Simulation summary

* Fe7Ti5O18 (P1): r2SCAN+U elastic constant (C45) 8.4 GPa, elastic constant (C46) 3.6 GPa, elastic constant (C56) 3.2 GPa
* Rb2Li2ZrS4 (C2, #5): DFT-PBEsol energy relative to the C222 order with 100% unlike pairs 115.7 meV/atom
* BaYCuCoO5 (P4mm, #99): r2SCAN+U electrons per atom (filled shells, Ba 5p) 5.9, band centre from the valence band top (filled shells, Ba 5p) -11.42 eV, electrons per atom (filled shells, Y 4d) 1.2, band centre from the valence band top (filled shells, Y 4d) -3.27 eV, electrons per atom (filled shells, Cu 3d) 9.2, band centre from the valence band top (filled shells, Cu 3d) -3.77 eV
* SeO2 (selenious anhydride) (P41212, #92): r2SCAN+rVV10 volume 13.9 Å³ per atom [lab value: SeO2 (P42/mbc): volume 14.65 Å³/atom (173 K, diffraction)]
* double perovskite strontium magnesium tungstate (I4/m, #87), antisite Mg on the Sr sublattice, growth conditions giving the lowest defect formation energy: r2SCAN with HSE06 band edges (remark: further charges may be stable) formation energy with Fermi level in mid gap 1.68 eV
* Y8RhCu2 (C2/m, #12): DFT-r2SCAN resistivity times mean free path along worst axis 40.5 ×10⁻¹⁶ Ω m², spin polarisation of current 14 %
* KUSi2O7 (P4/mbm, #127): r2SCAN+U formation energy -3.18 eV per atom
* Ta2MoCo6Al3 (P4/mmm): EAM (force field) (remark: doubtful: it relaxed to a cell whose proportions differ from the given one's by over 8%) lowest optical phonon at the zone centre (negative if imaginary) 39.92 cm⁻¹
* β-AlxIn1−xGaO3 (x = 0.75)/β-AlInxGa1−xO3 (x = 0.5) heterostructure, coherently strained to (010)-oriented β-AlIn0.5Ga0.5O3: a dielectric-dependent hybrid + spin-orbit coupling (remark: this method failed a lab check: barrier for holes) hole barrier from the first layer into the second 0.109 eV
* Au2WSiTe5 (P-1, #2): r2SCAN+rVV10 density 7.97 g/cm³, energy above competing phases 113 meV/atom, cohesive energy 3.72 eV/atom, states at Fermi level 0.04 per eV per atom
* Li2BaPbO4 (I-42m, #121): at 0 K, r2SCAN largest clamped Pockels coefficient r 2.83 pm/V, largest clamped n³r over the permittivity along the field 1.93 pm/V, clamped n³r in the best direction 22.9 pm/V
* SrCaF4 (R-3m), (01-15) surface, ending in F over Ca, from the bulk band edges: DFT-r2SCAN surface electron affinity 0.12 eV
* NdTe2 (P4/nmm): PBEsol+SOC largest spin moment on one atom 3.022 μB, largest orbital moment on one atom, in size 2.008 μB
* Cs3Ag2CaBr9 (P-3m1): r2SCAN+rVV10 permittivity at 633 nm (ε1) 0.29, permittivity at 633 nm (ε2) 3.2
* CaCeAc2P4 (P2/m, #10): r2SCAN+rVV10 mean electron effective mass 0.55 electron masses
* Cd3O2S (Cc, #9), T/K = 300: DFT-r2SCAN lattice thermal conductivity 3.9 W/(m K), isotopically pure lattice thermal conductivity 3.9 W/(m K), lattice thermal conductivity in 100 nm grains 2.7 W/(m K), lattice thermal diffusivity 2.0 mm²/s, isochoric heat capacity 1.94 MJ/(m³ K), heat capacity weighted anharmonic linewidth percent of frequency 1.6
* Y3CuGeSe7 (P63, #173), antisite Cu on the Y sublattice, growth conditions giving the lowest defect formation energy: r2SCAN with HSE06 band edges formation energy with Fermi level at valence band top (charge -1) 2.52 eV, formation energy with Fermi level at valence band top (charge -2) 3.63 eV
* MoIr3 (P63/mmc, #194), biaxially strained by -1.2% in the (11-20) plane: DFT-r2SCAN theoretical band gap 0.00 eV
* Mg2BiS (R-3m, #166): SevenNet-l3i5 (machine-learned potential) bulk modulus 53 GPa
* ZrGe2O6 (P-31m, #162): DFT-r2SCAN nearest neighbours (Ge–O) 1.89 Å, nearest neighbours (Zr–O) 2.13 Å
* MnGaMoO6 (P42nm, #102), T/K = 600: r2SCAN+U lattice thermal conductivity 7.6 W/(m K), isotopically pure lattice thermal conductivity 7.7 W/(m K), lattice thermal conductivity in 100 nm grains 5.7 W/(m K), lattice thermal diffusivity 2.0 mm²/s, isochoric heat capacity 3.73 MJ/(m³ K), heat capacity weighted anharmonic linewidth percent of frequency 3.1
* Gd4VO4Se4 (C2/m, #12): DFT-r2SCAN electrons per atom (filled shells, O 2p) 4.8, band centre from the valence band top (filled shells, O 2p) -3.92 eV, electrons per atom (filled shells, Se 4p) 4.7, band centre from the valence band top (filled shells, Se 4p) -1.73 eV
* NiCoTe2 (P-4m2, #115): DFT-r2SCAN (remark: With all its spins parallel, the crystal lies 38 meV per spin above this order in r2SCAN+rVV10, which is far less than in the model. So its spins don't follow the model, and none of these values can be relied on) mean spins with what they induce (Co) 1.91 μB
* LuCuO2 (R-3m, #166), T/K = 600: DFT-r2SCAN frequency below which heat is carried (50%) 48 cm-1, frequency below which heat is carried (90%) 137 cm-1
* Rb3Ag2GaSeS3 (P21/c, #14): r2SCAN+rVV10 theoretical least direct gap 2.26 eV
* Cs3Ag2MnCl8 (P-3m1): r2SCAN+U+rVV10 net magnetic moment 0.29 μB per atom
* PrOI (praseodymium oxide iodide) (P4/nmm, #129): r2SCAN+rVV10 highest phonon frequency 545 cm-1, highest longitudinal phonon frequency at gamma 535 cm-1, mean phonon frequency 207 cm-1, Debye temperature of the mean phonon frequency 398 K, widest phonon gap 113 cm-1, zero point energy 38.6 meV/atom
* SrMn2P4 (I4/mmm): DFT-r2SCAN field gradient Vzz (Sr) -3.21 ×10²¹ V/m², field gradient's asymmetry (Sr) 0.00, quadrupole coupling size (Sr) 23.7 MHz, highest NQR line (Sr) 3.95 MHz, field gradient Vzz (Mn) 1.96 ×10²¹ V/m², field gradient's asymmetry (Mn) 0.81
* MgGeO3 (magnesium metagermanate) (Pbca, #61): DFT-HSE06 formation energy -2.21 eV per atom [lab value: MgGeO3 (phase not stated): formation enthalpy -1208.3 kJ/mol (298 K)]
* Hf2NbZn (P4/mmm): DFT-r2SCAN theoretical band gap with spin-orbit coupling 0.00 eV
* melt-quenched amorphous Al0.56Hf0.44O1.594N0.084: r2SCAN+rVV10 (remark: a learned potential made the glass) Cahill-Pohl minimum thermal conductivity at 300 K 1.1 W/(m K), Cahill-Pohl minimum thermal conductivity at high temperature 1.3 W/(m K), longitudinal speed of sound 5.69 km/s, transverse speed of sound 3.05 km/s
* KSnSe3 (P-1, #2): r2SCAN+rVV10 energy above hull 24 meV/atom, cohesive energy 3.25 eV/atom, density 4.29 g/cm³, formation energy with spin-orbit coupling -0.752 eV/atom